Computed values

Formula & Space group & Case & Functional & Remark & Result & lab value \\
\hline
Ru$_{3}$Co$_{2}$Al$_{5}$ & #166 & - & LAK & - & mean atomic volume 12.8 Å^3/atom & - \\
SrAg$_{5}$Ga$_{2}$ & #71 & - & r2SCAN & - & mean atomic volume 20.4 Å^3/atom & - \\
C$_{20}$H$_{18}$F$_{8}$I$_{2}$N$_{4}$O$_{2}$ & #2 & - & r2SCAN+rVV10 & - & formation energy relative to the convex hull 309 meV atom⁻¹; cohesive energy of the solid 4.72 eV atom⁻¹; mass per unit volume 2.15 g/cc; energy of formation including the spin-orbit interaction -0.437 eV atom⁻¹ & - \\
Cu$_{5}$AgAu$_{6}$ & #71 & - & r2SCAN & - & average net Bader charge per Cu atom 0.36 e; average net Bader charge per Ag atom 0.18 e; average net Bader charge per Au atom -0.33 e & - \\
Ti$_{4}$Pt$_{5}$Al & #123 & - & r2SCAN & - & calculated energy band gap 0.00 eV & - \\
ω-WB$_{2}$ & - & - & r2SCAN & - & V(300 K) 9.22 Å^3/atom; crystal density (300 K) 12.33 g/cc; B$_{static}$ 334 GPa & volume 8.91 Å³/atom (diffraction), bulk modulus 349 GPa (powder, ultrasonic); WB2 (hexagonal): density 12.75 g/cm³ \\
alpha-ThP$_{2}$O$_{7}$ & - & p-type carriers & HSE06 with spin–orbit coupling & The holes are so heavy that they may hop rather than move in bands, which the calculation assumes & maximum PF/τ at room temperature 6.6 ×10¹⁰ W/(m K² s); maximum PF/τ at 600 K 6.2 ×10¹⁰ W/(m K² s); maximum PF/τ at 900 K 6.2 ×10¹⁰ W/(m K² s) & - \\
K3AgMn2Cl9 & P-3m1 & - & r2SCAN+U+rVV10 & - & ΔE$_{f}$ -1.68 eV atom⁻¹ & - \\
Cu3Sb on amorphous Al2O3 & - & - & r2SCAN with HSE06 band edges & a learned potential made the glass; doubtful & Schottky barrier height for holes 3.971 eV & - \\
CsRbKBi & #216 & - & PBEsol & - & mean atomic volume 43.1 Å^3/atom & - \\
TiHfCu$_{2}$Ge$_{4}$ & #99 & fixed TiTaCu$_{2}$Ge$_{4}$ cell & r2SCAN & - & ab-plane electron-phonon resistivity at room temperature 21.15 uOhm cm; phonon-limited resistivity along the c axis at room temperature 37.33 uOhm cm; electron-phonon coupling constant λ 0.428; electron mean free path at room temperature 6.458 nm & - \\
GeNTe & C2/m & (023) surface, ending in half a plane of Te over Ge, from the bulk band edges & HSE06 & - & E$_{vac}$ − E$_{VBM}$ 4.40 eV & - \\